Computed values

Formula & Symmetry & System & Functional & Remark & Result & experimental value \\
\hline
SrFe$_{2}$O$_{4}$ & P2$_{1}$/c, no. 14 & - & r2SCAN+U & - & net magnetization 0.00 Bohr magnetons per atom & - \\
WNi$_{3}$ & Pm$\bar{3}$n, no. 223 & - & TPSS & doubtful: it includes the strain energy of another functional's geometry & formation energy per atom -0.05 eV atom⁻¹ & - \\
Ni$_{2}$Cu & P2/m, no. 10 & - & TM & doubtful: it includes the strain energy of another functional's geometry & formation energy per atom 0.04 eV atom⁻¹ & - \\
Pt$_{3}$Se$_{2}$ & R32, no. 155 & - & r²SCAN & - & orbital-resolved DOS at E$_{F}$ for Pt 5d (eV⁻¹ per Pt atom) 0.39; orbital-resolved DOS at E$_{F}$ for Se 4p (eV⁻¹ per Se atom) 0.26 & - \\
VCo & Pm$\bar{3}$m, no. 221 & - & SCAN & - & density of electronic states g(E) within roughly 0.2 eV on either side of the Fermi level 0.468 states/eV per atom; mean Fermi speed 3.175 10⁵ m/s; spin polarization near the Fermi level 54.93 %; highest spin magnetic moment among all atomic sites 1.550 μB & - \\
NaMoO$_{2}$(PO$_{4}$) & P2$_{1}$/c, no. 14 & - & r²SCAN & - & formation energy per atom -2.29 eV atom⁻¹ & - \\
Sr$_{2}$Zn$_{4}$InGe$_{3}$ & P$\bar{4}$m2, no. 115 & - & r²SCAN & metallic, and in good metals electrons carry most of the heat & B/G 1.79; speed of longitudinal sound waves 4.20 km/s; v$_{t}$ 2.37 km/s; average sound speed v$_{avg}$ 2.64 km/s; Debye characteristic temperature 285 K; κ$_{L}$,min 0.65 W/m-K & - \\
ZnScGaO$_{4}$ & P4$_{1}$22, no. 91 & - & r2SCAN+rVV10 & - & net magnetization 0.00 Bohr magnetons per atom & - \\
YNi$_{4}$Sn & F$\bar{4}$3m, no. 216 & - & r²SCAN & - & volume per atom 14.3 Å³/atom & - \\
Ta4ZnGeC2 & P-6m2 & - & r²SCAN & - & second-order elastic constant C$_{11}$ 303 GPa; second-order elastic constant C$_{12}$ 131 GPa; second-order elastic constant C$_{13}$ 168 GPa; second-order elastic constant C$_{33}$ 273 GPa; second-order elastic constant C$_{44}$ 147 GPa & - \\
MgAlSi & Pnma, no. 62 & - & r²SCAN & - & superconducting energy gap 0.030 meV; London magnetic penetration depth 40 nm; coherence length in the superconducting state 4800 nm; renormalized Sommerfeld coefficient γ$_{0}$(1 + λ$_{ep}$) 2.4 mJ/(K² mol of formula units); total DOS at the Fermi level (both spins) 0.25 per eV per atom; unscreened plasma energy ħω_pl 5.7 eV & - \\
ordered Ga$_{0.2}$Al$_{0.8}$P$_{0.2}$Sb$_{0.8}$ & R3m, no. 160 & - & LDA & - & volume per atom 26.5 Å³/atom & - \\
RuPt$_{6}$Zn & P4/mmm, no. 123 & - & r²SCAN & - & absorptive part ε$_{2}$ of the interband dielectric function averaged from 800 to 2500 nm 56 & - \\
Si2Se & Cmcm & As on Se's site & r2SCAN+rVV10 with HSE06 band edges & - & (0/1−) level relative to the valence band maximum 0.39 eV; (0/1−) level's depth below the conduction band minimum 0.11 eV & - \\
Y2Ti3Si4 & P21/c & - & r²SCAN & - & net magnetization 0.14 Bohr magnetons per atom & - \\
A-site-ordered BaNdMn$_{2}$O$_{6}$ & - & - & r2SCAN+U & - & resistivity–mean free path product along the worst axis 30.8 ×10⁻¹⁶ Ω m²; degree of spin polarization of the current 100 % & - \\
ZrMo$_{7}$ & Im$\bar{3}$m, no. 229 & - & r²SCAN & - & net magnetization 0.00 Bohr magnetons per atom & - \\
Ba$_{3}$NpF$_{10}$ & Cmcm, no. 63 & - & r2SCAN+U & - & energy above the ground-state hull 0.0 meV atom⁻¹; mass density 5.93 g/cm³ & - \\
Mg2ZnSeS2 & Cmc21 & F on S's site, in the growth that favours it most & r2SCAN with HSE06 band edges & further charges may be stable & ΔE$_{f}$(q = +1) with the Fermi energy at the VBM -0.79 eV; ΔE$_{f}$(q = 0) with the Fermi energy at the VBM 2.18 eV; ΔE$_{f}$(q = -1) with the Fermi energy at the VBM 5.05 eV & - \\
Ca2InAlO5 & Cmc21 & - & r²SCAN & - & Fröhlich coupling constant α for electrons 1.84; electron-polaron binding energy E$_{b}$ 128 meV; e⁻ polaron eff. mass 0.54 m₀; hole polaron coupling constant (Froehlich alpha) 5.45; E$_{bind}$ of the hole polaron 406 meV; average longitudinal optical (LO) phonon energy 68 meV & - \\
zirconium molybdate (ZrMo$_{2}$O$_{8}$) & P$\bar{3}$m1, no. 164 & - & HSE06+BSE & - & binding energy E$_{b}$ of the lowest-energy direct exciton 1.238 eV; E$_{opt}$ (first bright exciton) 3.506 eV; refractive index at 589 nm including excitonic effects 2.144 & - \\
In2Ga3As5 & Imm2 & - & MACE-MPA-0 (machine-learned potential) & - & θ$_{D}$ from the mean sound velocity 247.1 K & - \\
MgZrRh$_{4}$Zn$_{2}$ & P4/mmm, no. 123 & - & r²SCAN & - & a-axis plasma energy 4.8 eV; c-axis plasma frequency 4.8 eV & - \\
amorphous Ga0.7Sc0.3O1.5 on GaN & - & - & r2SCAN with hybrid band edges & a learned potential made the glass & hole injection barrier 1.162 eV & - \\
amorphous As$_{38}$Ge$_{26}$Se$_{36}$ & - & - & r2SCAN+rVV10 & a learned potential made the glass & mean Z*_As 0.07 e; mean Z*_Ge 2.06 e; mean Z*_Se -1.59 e & - \\
C$_{15}$Bi$_{2}$O$_{15}$W$_{3}$ & P$\bar{1}$, no. 2 & - & LDA & - & volume per atom 15.0 Å³/atom & volume = 17.61 Å³/atom (diffraction) \\
Rh$_{2}$Pt$_{9}$Au & P4/mmm, no. 123 & - & r²SCAN & - & average Bader volume per Rh atom 13.4 Å³; average Bader volume per Pt atom 15.7 Å³; average Bader volume per Au atom 15.6 Å³ & - \\
Sr$_{6}$Co$_{5}$O$_{15}$ & C2, no. 5 & (001) surface plane, 2 O termination above Sr, from the bulk band edges & r2SCAN+U & - & surface EA 3.67 eV & - \\
Ta$_{4}$MoFe & P4/mmm, no. 123 & - & r2SCAN + SOC & - & orbital contribution to the Fe magnetic moment with spins oriented along the c axis 0.062 μB; iron orbital moment m$_{orb}$ for S ∥ a 0.055 μB & - \\
Tl$_{6}$SI$_{4}$ & P4/mnc, no. 128 & - & r2SCAN, corrected for spin-orbit coupling & - & calculated energy band gap 1.74 eV & band gap = 2.1 eV \\
vertical Mo$_{x}$W$_{1-x}$Se$_{2}$ (x = 0.75)/WSTe heterostructure of monolayers & - & - & r2SCAN+rVV10 with HSE06 band edges & this method failed a lab check: barrier for holes & valence band offset ΔE$_{v}$ (positive if lower in Mo$_{0.75}$W$_{0.25}$Se$_{2}$) 0.824 eV & - \\
Hf$_{4}$NiGa & I422, no. 97 & - & r²SCAN & - & unscreened Drude ħω_p 3.16 eV; lowest bare plasma energy over all polarisations 2.35 eV; lowest plasmon frequency 17.24 eV; localised surface plasmon Q factor (−ε$_{1}$/ε$_{2}$) for 633 nm light 0.53; percentage of solar radiation absorbed by an opaque slab 37 %; T$_{vis}$ of a 10 nm film 32 % & - \\